Compound & Symmetry & Case & Theory & Remark & Result & experimental value \\
\hline
IrZnCuGa & F-43m & - & PBEsol & - & electronic DOS in a window of about ±0.2 eV centered on the Fermi energy 0.388 states/eV per atom; average band velocity magnitude at E_F 8.066 10⁵ m/s; direction-averaged Drude plasma frequency 7.261 eV; direction-averaged ρλ 7.911 10⁻¹⁶ Ω m² & - \\
Ca3(AsO4)2 & C2/m, No. 12 & - & r2SCAN & - & crystal density 3.75 g/cm3 & Ca3(AsO4)2 (R3c): density = 3.6 g/cm³ (298 K) \\
Ca2Pd15Ag2 & R-3m, No. 166 & - & r2SCAN & - & free-carrier plasma energy without interband screening 3.24 eV; lowest unscreened intraband plasma energy over electric-field directions 3.12 eV; lowest plasmon excitation energy 7.67 eV; plasmonic quality factor −ε_1/ε_2 at 633 nm 0.57; opaque-surface solar absorptance α_sol 33 %; T_lum (film thickness 10 nm) 29 % & - \\
Pd2Ag8Au & C2/m, No. 12 & - & r2SCAN & - & cell volume per atom 16.8 Å3/atom & - \\
AgCoPO4 & P-1 & - & r2SCAN+U & - & cell volume per atom 11.7 Å3/atom & volume = 11.54 Å³/atom (diffraction) \\
MnSe & R-3m, No. 166 & - & r2SCAN & - & distance to the convex hull 23 meV atom⁻¹; cohesive energy E_c 3.80 eV per atom; crystal density 5.62 g/cm3 & MnSe (Fm-3m): density = 5.59 g/cm³; MnSe (α, Fm-3m): cohesive energy = 697.5 kJ/mol (298 K, mass spectrometry) \\
PdSi4P4 & P1, No. 1 & - & r2SCAN & - & CIE 1976 lightness 72; colour parameter a* -2; color parameter b* -1; C* value in CIELAB color space 2 & - \\
InAl5P2As4 & P3m1, No. 156 & neutral Al-on-In antisite (AlIn), 48-atom cell & HSE06 & - & computed widest band gap in the vicinity of the Fermi level 1.583 eV; computed E_gap (HOMO-LUMO) 1.583 eV & - \\
ordered Ga0.875Al0.125Sb & F-43m, No. 216 & substitutional O impurity at the Sb site (OSb), site 16e at 0.37 0.37 0.37, in the growth that favours it most & r2SCAN+rVV10 with HSE06 band edges & further charges may be stable & formation energy (charge +1, Fermi level at VBM) 3.94 eV; formation energy (charge 0, Fermi level at VBM) 4.26 eV; formation energy (charge -1, Fermi level at VBM) 4.41 eV & - \\
C8H8BrNO2 & P21 & - & r2SCAN+rVV10 & - & K_0 12 GPa & - \\
TaNb2Sn & P4_2/mmc, No. 131 & - & PBEsol+SOC & - & energy of the highest-frequency phonon mode 28 meV & - \\
amorphous Zr91Al9 oxynitride with 23% N & - & - & r2SCAN+rVV10 & a learned potential made the glass & mass per unit volume 5.377 g/cm3; E-modulus 142.554 GPa; average cation CN 6.064; mean bond length 2.122 Å; formation energy per atom -3.122 eV per atom & - \\
SrNi4Sn6 & I-42m, No. 121 & - & r2SCAN & - & interband part of Im ε(ω) at a photon energy of 3 eV 15; interband part of Im ε(ω) at a photon energy of 5 eV 6.9 & - \\
Sr2Y4Cu2Fe2O13 & C2/c, No. 15 & - & r2SCAN+U & - & formation energy from the elements -2.81 eV per atom & - \\
BaSr2SnCl8 & Pmmm, No. 47 & - & r2SCAN+rVV10 & - & magnitude of e²qQ/h at the Sr site 2.44 MHz; highest nuclear quadrupole resonance frequency of strontium 0.404 MHz; principal EFG component V_zz at the Sn site 1.38 ×10²¹ V/m²; asymmetry parameter η of the Sn EFG tensor 0.37 & - \\
SO2 & P2_12_12_1, No. 19 & at 4 GPa & HSE06+D3(BJ) & - & computed bandgap 3.71 eV & - \\
Hf3InC & Cmcm, No. 63 & - & r2SCAN & - & mean atoms-in-molecules (AIM) basin volume for Hf 16.2 Å³; mean atoms-in-molecules (AIM) basin volume for In 28.2 Å³; mean atoms-in-molecules (AIM) basin volume for C 14.6 Å³ & - \\
Bi2NiAlO6 & R3 & - & r2SCAN+U & - & Pugh's ratio B/G 1.90; speed of sound (longitudinal) 5.13 km s⁻¹; S-wave velocity V_S 2.86 km s⁻¹; mean acoustic wave velocity 3.18 km s⁻¹; θ_D 416 K; minimum lattice thermal conductivity 1.2 W/m·K & - \\
LaTe & P6_3/mmc, No. 194 & - & r2SCAN+rVV10 & - & interband part of Im ε(ω) at a photon energy of 3 eV 5.1; interband part of Im ε(ω) at a photon energy of 5 eV 9.3 & - \\
K3PS3 & R3m, No. 160 & - & SevenNet-l3i5 (machine-learned potential) & - & elastic stiffness constant C11 16.98 GPa; elastic stiffness constant C12 5.00 GPa; elastic stiffness constant C13 13.70 GPa; elastic stiffness constant C33 43.56 GPa; elastic stiffness constant C44 1.18 GPa & - \\
Pr2Zn5Sn & Cmcm, No. 63 & - & r2SCAN & - & spectral width of the hyperbolic regime 0.00 eV; average interband ε₂ between 800 and 2500 nm 36 & - \\
In2AsP (001) covered by NiGe & - & - & r2SCAN & - & interface energy per unit area 1.00 J m⁻² & - \\
Cmcm Ta3N5(001) on Cmcm InBr(111) & - & - & r2SCAN+rVV10 & - & work of separation 1.11 J m⁻²; smallest cross-interface atomic separation 2.39 Å; interface dipole -1.31 eV & - \\
CsZnP & P-6m2, No. 187 & -0.8% uniaxial strain along [1-100] & mTASK & - & computed smallest valence-to-conduction band gap at the same k-point 2.527 eV & - \\
ordered Hf0.5Zr0.5O2 & Pc, No. 7 & substitutional Y impurity at the Hf site (YHf), an ordered alloy & PBE0 & the host may rearrange around Y_Hf(+1) & E(+1/0) - E_VBM 0.84 eV & - \\
MgO & Fm-3m & Ga on Mg's site next to N on O's site & PBE0 & - & binding energy E_b for Ga_Mg[+1] + N_O[+1] ⇌ (Ga_Mg–N_O)[+2] (> 0 is attractive) -0.37 eV; binding energy E_b for Ga_Mg[+1] + N_O[0] ⇌ (Ga_Mg–N_O)[+1] (> 0 is attractive) 0.32 eV; binding energy E_b for Ga_Mg[+1] + N_O[-1] ⇌ (Ga_Mg–N_O)[0] (> 0 is attractive) 1.19 eV; binding energy E_b for Ga_Mg[-1] + N_O[-1] ⇌ (Ga_Mg–N_O)[-2] (> 0 is attractive) -0.12 eV & - \\
Ca2FeRuB2 & P-4m2, No. 115 & - & r2SCAN+rVV10 & - & free-carrier plasma energy without interband screening 2.60 eV; lowest unscreened intraband plasma energy over electric-field directions 0.94 eV; lowest plasmon excitation energy 11.51 eV; plasmonic quality factor −ε_1/ε_2 at 633 nm 0.24; opaque-surface solar absorptance α_sol 51 %; T_lum (film thickness 10 nm) 48 % & - \\
NiRh3Al4 & P4/mmm & - & r2SCAN & - & free-carrier plasma energy without interband screening 4.83 eV; lowest unscreened intraband plasma energy over electric-field directions 4.17 eV; lowest plasmon excitation energy 20.01 eV; plasmonic quality factor −ε_1/ε_2 at 633 nm 0.10; opaque-surface solar absorptance α_sol 44 %; T_lum (film thickness 10 nm) 35 % & - \\
amorphous As39Te61 & - & - & r2SCAN+rVV10 & - & mass per unit volume 5.435 g/cm3; mean coordination number (MCN) 2.500; mean bond length 2.673 Å; formation energy per atom 0.118 eV per atom & - \\
KCa2InCl6 & R3, No. 146 & - & MACE-MPA-0 (machine-learned potential) & - & formation energy from the elements -2.12 eV per atom & - \\
Cs2TlPbBr6 & P21/c & - & r2SCAN+rVV10 & - & principal EFG component V_zz at the Pb site 1.72 ×10²¹ V/m²; asymmetry parameter η of the Pb EFG tensor 0.59 & - \\
I4/mmm Th2N2Te (101) grown on P4_2/nmc ZrO2 (101) & - & - & r2SCAN+rVV10 with HSE06 band edges & - & valence band offset ΔE_v (positive if lower in ZrO2) 3.19 eV; conduction band offset ΔE_c (positive if lower in ZrO2) -0.46 eV & - \\